| crystal | space group | case | functional | result | measured |
|---|---|---|---|---|---|
| half-Heusler ScPdSb | F-43m | - | GGA-PBEsol | lowest q = 0 optical phonon frequency ν_opt (minus sign if imaginary) 173.1 cm⁻¹; average linear CTE at 300 K 9.553 10⁻⁶/K; macroscopic Grüneisen parameter at 300 K 1.698; C_p(300 K) 71.85 J/(mol K); S(298.15 K) 100.83 J/(mol K) | - |
| NdRuSi3 | No. 107 | - | PBEsol, quasi-harmonic to first order, at constant pressure, with the electrons' part, if any | PBEsol specific heat at constant pressure at 300 K 114.0 J/(mol K) | - |
| ZnO | No. 216 | - | PET-OMAD-S (machine-learned potential) | average linear CTE at 300 K 3.527 10⁻⁶/K; macroscopic Grüneisen parameter at 300 K 0.533; C_p(300 K) 40.44 J/(mol K); S(298.15 K) 45.62 J/(mol K) | ZnO (P63mc): Grüneisen parameter 0.81, standard entropy 43.64 J/(mol K) (single crystal, 298.15 K, calorimetry); ZnO (hexagonal, P63mc): linear thermal expansion coefficient 4 10⁻⁶/K (single crystal, whisker), heat capacity 40.2 J/(mol K) (single crystal) |
| KF3 | No. 140 | temperature: 300 | PET-OMAD, anharmonic (SCPH), at 300 K (on a structure that the potential relaxed and DFT didn't) | volume at 300 K from SCPH with a machine-learned potential 16.56 Å³ per atom; vibrational entropy at 300 K by SCPH in a learned potential 132.8 J/(mol K) | - |
| Cu3Ni(OH)6Cl2 | R-3m | - | r²SCAN, harmonic, at constant volume | lattice specific heat at 298 K in the harmonic approximation (r2SCAN) 277 J/(mol K) | - |
| AlB2-type ZrB2 | - | - | DFT-LDA | lowest q = 0 optical phonon frequency ν_opt (minus sign if imaginary) 467.5 cm⁻¹; average linear CTE at 300 K 4.506 10⁻⁶/K; linear thermal expansion coefficient perpendicular to the c axis at 300 K 3.896 10⁻⁶/K; linear thermal expansivity along c at 300 K 5.726 10⁻⁶/K; macroscopic Grüneisen parameter at 300 K 1.327; C_p(300 K) 47.70 J/(mol K) | linear thermal expansion coefficient 6.88 10⁻⁶/K (hexagonal, ceramic, approximate), linear thermal expansion coefficient 6.8 10⁻⁶/K (hexagonal, in the basal plane, 298 to 1273 K), linear thermal expansion coefficient 5.9 10⁻⁶/K (along c, 300 K, high-temperature X-ray powder diffraction), heat capacity 48.24 J/(mol K) (298.15 K, adiabatic calorimetry) |
| UPt2GaSi | P4/nmm | - | PBEsol, quasi-harmonic to first order, at constant pressure, with the electrons' part, if any | PBEsol specific heat at constant pressure at 300 K 126.5 J/(mol K) | - |
| K3BaHTe2 | No. 107 | element: Ba | PET-MAD, harmonic (on a structure that the potential relaxed and DFT didn't) | first phononic band gap edge ratio from a machine-learned interatomic potential (upper/lower, 1 when there is no gap) 3.86; ZPE (MLIP) 33.6 meV per atom; MLIP vibrational entropy S_vib at 298 K 289.1 J/(mol K); MLIP harmonic C_V(298 K) 156.8 J/(mol K); Ba-projected average phonon frequency ⟨ω⟩ (ML potential) 71 cm⁻¹; MLIP-predicted per-axis RMS thermal displacement of Ba atoms at 298 K 0.129 Å | - |
| SiN | No. 36 | - | r²SCAN, harmonic | ω_upper/ω_lower of the lowest phonon gap (r2SCAN, 1 if none) 1.22; r2SCAN zero-point vibrational energy 105.9 meV per atom; r²SCAN-calculated S_vib at 298 K 21.0 J/(mol K) | - |
| Li4Zn3CdAs4 | No. 215 | - | GGA-PBEsol | average linear CTE at 300 K 16.37 10⁻⁶/K; macroscopic Grüneisen parameter at 300 K 1.343; C_p(300 K) 279.4 J/(mol K); S(298.15 K) 372.5 J/(mol K) | - |
| KC9 | No. 166 | - | PET-MAD, harmonic (on a structure that the potential relaxed and DFT didn't) | first phononic band gap edge ratio from a machine-learned interatomic potential (upper/lower, 1 when there is no gap) 1; ZPE (MLIP) 128.8 meV per atom; MLIP vibrational entropy S_vib at 298 K 103 J/(mol K); MLIP harmonic C_V(298 K) 119 J/(mol K) | - |
| PaNi | No. 63 | - | PBEsol, harmonic | upper bound over lower bound of the lowest phononic bandgap from DFT-PBEsol (taken as 1 without a gap) 1.33; PBEsol zero-point energy 23.3 meV per atom; phonon entropy at 298 K calculated with the PBEsol functional 82.6 J/(mol K); isochoric heat capacity at T = 298 K from harmonic lattice dynamics (DFT-PBEsol) 48.0 J/(mol K) | - |